## In2Hf2O7 [C2/m]
MACE-MPA-0 (machine-learned potential) results
mean atomic volume: 15.6 A^3/atom

## Sc2Se3 [Fddd]
r²SCAN results
mean atomic volume: 24.2 A^3/atom

## La2Y3Ir2 [C2/m]
r²SCAN results
mean atomic volume: 28.5 A^3/atom

## xenotime ErPO4
LDA results
mean atomic volume: 11.2 A^3/atom
observed: volume 11.73 Å³/atom (diffraction)